| Crystal | Space group | Method | Result | lab value |
|---|---|---|---|---|
| CaRuRhSi2 | I-4m2, no. 119 | r2SCAN, quasi-harmonic to first order, at constant pressure, with the electrons' part, if any | heat capacity at constant pressure at room temperature (r2SCAN) 113.0 J/(mol K) | - |
| HfW2O6 | P2_1/c, no. 14 | PET-MAD, harmonic, at constant volume, on a structure that the potential relaxed and DFT didn't | MLIP harmonic CV(298 K) 170.1 J/(mol K) | - |
| wurtzite InP | P6_3mc, no. 186 | r2SCAN+rVV10 | CV at 50 K 14.6 J/(mol K); CV at 100 K 26.6 J/(mol K); CV at 200 K 40.2 J/(mol K); CV at 298 K 45.0 J/(mol K); CV at 600 K 48.6 J/(mol K); CV at 1000 K 49.4 J/(mol K) | InP (F-43m): heat capacity 46.94 J/(mol K) (300 K, handbook value) |
| LaMg11Zn | C2/m, no. 12 | DFT-r2SCAN | distance to the convex hull 2 meV per atom; cohesion energy 1.96 eV/atom; density of states at the Fermi energy 0.36 per eV per atom; unrenormalized Sommerfeld coefficient γ0 11.0 mJ/(mol K²); crystallographic density Dx 2.60 g cm⁻³ | - |
| rhabdophane-type YPO4 | - | DFT-r2SCAN | vibrational entropy S_vib at T = 50 K 6.0 J/(mol K); vibrational entropy S_vib at T = 100 K 25.8 J/(mol K); vibrational entropy S_vib at T = 200 K 67.8 J/(mol K); vibrational entropy S_vib at T = 298 K 103.8 J/(mol K); vibrational entropy S_vib at T = 600 K 184.8 J/(mol K); vibrational entropy S_vib at T = 1000 K 254.4 J/(mol K) | YPO4 (I41/amd): standard entropy 93.84 J/(mol K) (298.15 K, experimental value quoted from Gavrichev et al. 2010) |
| CoPd2PtTe6 | R-3, no. 148 | PBEsol+DMFT | electronic heat capacity coefficient 12.08 mJ/(mol K²) | - |
| LaYCuAg | F-43m, no. 216 | DFT-r2SCAN | distance to the convex hull 67 meV per atom; cohesion energy 3.89 eV/atom; density of states at the Fermi energy 0.65 per eV per atom; unrenormalized Sommerfeld coefficient γ0 6.12 mJ/(mol K²); crystallographic density Dx 6.80 g cm⁻³ | - |
| Ti3S4Te2 | P3m1, no. 156 | PBEsol+DMFT | electronic heat capacity coefficient 8.793 mJ/(mol K²) | - |
| EuAg5 | P6/mmm, no. 191 | DFT-r2SCAN | distance to the convex hull 0.0 meV per atom; cohesion energy 2.92 eV/atom; density of states at the Fermi energy 0.48 per eV per atom; unrenormalized Sommerfeld coefficient γ0 6.78 mJ/(mol K²); crystallographic density Dx 9.02 g cm⁻³ | - |
| MgInRhO4 | P4_122, no. 91 | DFT-r2SCAN | CV at 50 K 14.7 J/(mol K); CV at 100 K 44.8 J/(mol K); CV at 200 K 99.4 J/(mol K); CV at 298 K 130.2 J/(mol K); CV at 600 K 161.0 J/(mol K); CV at 1000 K 169.4 J/(mol K) | - |
| CaAgAsO4 | Cmcm, no. 63 | DFT-r2SCAN | CV at 50 K 33.6 J/(mol K); CV at 100 K 71.4 J/(mol K); CV at 200 K 114.8 J/(mol K); CV at 298 K 136.5 J/(mol K); CV at 600 K 161.7 J/(mol K); CV at 1000 K 169.4 J/(mol K) | - |
| Y2Pt6GaB | R-3m, no. 166 | DFT-r2SCAN | distance to the convex hull 27 meV per atom; cohesion energy 6.14 eV/atom; density of states at the Fermi energy 0.19 per eV per atom; unrenormalized Sommerfeld coefficient γ0 4.4 mJ/(mol K²); crystallographic density Dx 13.55 g cm⁻³; E_form (SOC) -0.968 eV/atom | - |
| BaYNiTe3 | C2/m | r2SCAN+rVV10 | distance to the convex hull 79 meV per atom; cohesion energy 4.55 eV/atom; density of states at the Fermi energy 0.26 per eV per atom; unrenormalized Sommerfeld coefficient γ0 3.72 mJ/(mol K²); crystallographic density Dx 6.07 g cm⁻³; E_form (SOC) -1.380 eV/atom | - |
| RaMnAm2S5 | I4/mcm, no. 140 | DFT-r2SCAN | distance to the convex hull 24 meV per atom; cohesion energy 4.55 eV/atom; density of states at the Fermi energy 0.81 per eV per atom; unrenormalized Sommerfeld coefficient γ0 17.10 mJ/(mol K²); crystallographic density Dx 7.17 g cm⁻³; E_form (SOC) -1.904 eV/atom | - |
| WRh2Cu | I4/mmm, no. 139 | DFT-r2SCAN | distance to the convex hull 36 meV per atom; cohesion energy 5.85 eV/atom; density of states at the Fermi energy 0.41 per eV per atom; unrenormalized Sommerfeld coefficient γ0 3.88 mJ/(mol K²); crystallographic density Dx 13.8 g cm⁻³; E_form (SOC) -0.157 eV/atom | - |
| rock-salt ZrN | Fm-3m, no. 225 | PBEsol with the coupling to phonons | γ 2.58 mJ/(mol K²) | Sommerfeld coefficient 2.66 mJ/(mol K²) (B1, low-temperature specific heat) |